At the an estimate of Ce³⁺'s light (PBEsol ΔSCF and a learned potential's force constants) level, strontium gallate (P2₁/c) shows an estimated Stokes shift of the Ce³⁺ emission of 0.70 eV and a predicted full width at half maximum of each of the two Ce³⁺ emission sub-bands at 300 K of 335 meV.